Simulation summary

Compound & Space group & Case & Functional & Remark & Result & observed \\
\hline
thortveitite (scandium disilicate) & No. 12 & strontium on the scandium site (Sr_Sc), 1 out of 6 & HSE06 & - & theoretical widest gap near the Fermi level 5.695 eV; theoretical gap between filled and empty levels 0.409 eV; net spin moment of the cell 1 μB; largest spin moment on one atom 0.284 μB & - \\
CdCu2GeTe4 & No. 121 & - & HSE06 & doubtful & theoretical widest gap near the Fermi level 0.686 eV & - \\
elpasolite-type K2LiFeF6 & Fm-3m & neutral Fe vacancy, 40-atom cell & HSE06 & - & theoretical widest gap near the Fermi level 1.487 eV; theoretical gap between filled and empty levels 1.363 eV; net spin moment of the cell 12 μB; largest spin moment on one atom 3.587 μB & - \\
thallium hexachloroplatinate & No. 225 & tellurium on the chlorine site (Te_Cl), 1 out of 24 & HISS & doubtful & theoretical widest gap near the Fermi level 1.376 eV; theoretical gap between filled and empty levels 1.376 eV; net spin moment of the cell 1 μB; largest spin moment on one atom 0.470 μB & - \\
Ga2SnO4 & No. 40 & neutral missing tin atom (v_Sn), 42 atoms per supercell & PBE0 & - & theoretical widest gap near the Fermi level 2.637 eV; theoretical gap between filled and empty levels 2.637 eV & - \\
cadmoselite (cadmium selenide) & - & - & r2SCAN & - & theoretical widest gap near the Fermi level 1.104 eV; theoretical gap between filled and empty levels 1.104 eV & band gap = 1.7 eV (bulk) \\
double perovskite lanthanum zinc titanate & - & - & vdW-DF-cx & - & theoretical widest gap near the Fermi level 3.093 eV; theoretical gap between filled and empty levels 3.093 eV & band gap = 3.9 eV (powder, diffuse reflectance) \\
lithium hydroxide & No. 129 & - & LDA & - & theoretical widest gap near the Fermi level 4.163 eV; theoretical gap between filled and empty levels 4.163 eV & - \\
ordered In0.5Ga0.5P0.5As0.5 & No. 25 & - & HSE06 & - & theoretical widest gap near the Fermi level 1.140 eV; theoretical gap between filled and empty levels 1.140 eV & - \\
SrAg2SeTe & P3m1 & neutral Sr vacancy, 30-atom cell & r2SCAN & - & theoretical widest gap near the Fermi level 0.843 eV; theoretical gap between filled and empty levels 0.000 eV & - \\
Al5N3O3 & No. 25 & - & r2SCAN & - & theoretical widest gap near the Fermi level 4.163 eV; theoretical gap between filled and empty levels 4.163 eV & - \\
tetragonal strontium titanate & - & fluorine on the oxygen site (F_O) (6-fold site), x_F = 16.7% & HSE06 & doubtful: a missing or small moment may come from starting with too little spin, or none & theoretical widest gap near the Fermi level 3.425 eV & undoped SrTiO3 (perovskite, I4/mcm): band gap = 3.22 eV (single crystal, 8 K, photoluminescence) \\
GaPtZrLi & No. 216 & neutral missing zirconium atom (v_Zr), 32 atoms per supercell & r2SCAN & - & theoretical widest gap near the Fermi level 1.058 eV; theoretical gap between filled and empty levels 0.000 eV & - \\
ZnCd2SeTe2 & No. 156 & bromine on the selenium site (Br_Se) (next to 3 Cd and 1 Zn), 1 out of 6 & HSE06 & - & theoretical widest gap near the Fermi level 0.678 eV; theoretical gap between filled and empty levels 0.000 eV & - \\
InSc2YN4 & No. 65 & neutral missing indium atom (v_In), 32 atoms per supercell & LDA & doubtful: the moment doesn't fit the electron count, so bands are partly filled on this k-mesh & theoretical widest gap near the Fermi level 0.409 eV; theoretical gap between filled and empty levels 0.000 eV & - \\
Cu3CsO2 & No. 164 & manganese on the copper site (Mn_Cu), 1 out of 18 & HISS & - & theoretical widest gap near the Fermi level 1.912 eV; theoretical gap between filled and empty levels 1.912 eV; net spin moment of the cell 4 μB; largest spin moment on one atom 3.656 μB & - \\
ordered Cd0.25Zn0.75S0.5Se0.5 & No. 8 & copper on the cadmium site (Cu_Cd), 1 out of 4 & GAM & - & theoretical widest gap near the Fermi level 1.642 eV; theoretical gap between filled and empty levels 0.000 eV & - \\
Ca3Li4Si2N6 & No. 12 & neutral antisite silicon on the lithium sublattice (Si_Li), 30 atoms per supercell & HSE06 & - & theoretical widest gap near the Fermi level 2.017 eV; theoretical gap between filled and empty levels 0.000 eV & - \\
alpha-rubidium azide & No. 140 & cesium on the rubidium site (Cs_Rb), 1 out of 8 & r2SCAN & - & theoretical widest gap near the Fermi level 4.700 eV; theoretical gap between filled and empty levels 4.700 eV & - \\
delafossite silver indium oxide & - & - & r2SCAN+D3(BJ)-ATM & - & theoretical widest gap near the Fermi level 0.743 eV; theoretical gap between filled and empty levels 0.743 eV & optical gap = 1.9 eV (optical onset) \\
GaS & R-3m & Re substituting for Ga, 1 in 14 & HSE06 & - & theoretical widest gap near the Fermi level 1.587 eV; theoretical gap between filled and empty levels 1.587 eV & GaS (3-layer polytype, R-3m): band gap = 2.55 eV (film, room-temperature photoluminescence) \\
SrHfO3 & Cmcm & In substituting for Sr (4-fold site), 1 in 8 & HSE06 & - & theoretical widest gap near the Fermi level 2.321 eV; theoretical gap between filled and empty levels 1.260 eV; net spin moment of the cell 1 μB; largest spin moment on one atom 0.273 μB & undoped SrHfO3 (cubic perovskite, Pm-3m): band gap = 6.1 eV \\
ScAlO3 perovskite & Pnma & Ta substituting for Al, 1 in 8 & PBEsol & - & theoretical widest gap near the Fermi level 3.518 eV; theoretical gap between filled and empty levels 0.409 eV & - \\
Fr4TeO5 & No. 79 & niobium on the tellurium site (Nb_Te), 1 out of 4 & HSE06 & doubtful: the cell's symmetry or starting geometry may have kept it from a lower structure & theoretical widest gap near the Fermi level 1.591 eV; theoretical gap between filled and empty levels 1.177 eV; largest spin moment on one atom 0.272 μB & - \\